Simulation summary

In the lab, RuSb2 (Pnnm) shows a band gap of 0.29 eV (marcasite, single crystal, electrical resistivity).
Task: estimate the B3LYP result for marcasite-type RuSb2 [Pnnm] (geometry: r2SCAN).
Answer: computed electronic band gap 0.93 eV

Q: What does DFT (r2SCAN) give for ZnRh2Sc6 [Immm]?
A: The computed electronic band gap is 0.00 eV.